| crystal | symmetry | case | functional | remark | result | experiment |
|---|---|---|---|---|---|---|
| ordered Mg₀.₅Zn₀.₅O | P3m1 | (112̄0) surface, film thickness 9.8 Å | HSE06@PBE | - | calculated smallest valence-to-conduction band gap at the same k-point 3.868 eV | Mg0.5Zn0.5O (alloy, P63mc): band gap 4.5 eV (film) |
| barium zirconium titanium oxide (Ba₃ZrTi₂O₉) | Cmmm | under uniaxial strain of -0.8% in the [100] direction | PET-OMAD-S (machine-learned potential) | - | atomic volume 13.2 Å3/atom | - |
| rhombohedral Sb2Se3 | R-3m | sheet, 2 layers | SevenNet-l3i5+D3(BJ) (machine-learned potential) | - | cleaving energy 0.45 J m-2 | - |
| NbW₂CN₂ | P6̄m2 | - | PET-OMat-S (machine-learned potential) | - | formation energy from the elements -0.59 eV/atom | - |
| AlTe₆I₃ | R3̄c | - | r2SCAN+D4 | - | atomic volume 35.8 Å3/atom | - |
| WSi₂Ru | Fm3̄m | - | r²SCAN | - | electronic density of states near the Fermi level (within about 0.2 eV) 0.806 states/eV per atom; mean Fermi speed 4.850 10⁵ m/s | - |
| AuGaPAs | P3m1 | - | SevenNet-0 (machine-learned potential) | doubtful: it relaxed to a cell whose proportions differ from the given one's by over 8% | wavenumber of the lowest-lying optical phonon at the Brillouin zone centre (negative if imaginary) 50.05 cm^-1 | - |
| chalcopyrite AgInS2 | I-42d | - | HSEsol | - | formation energy from the elements -0.55 eV/atom | - |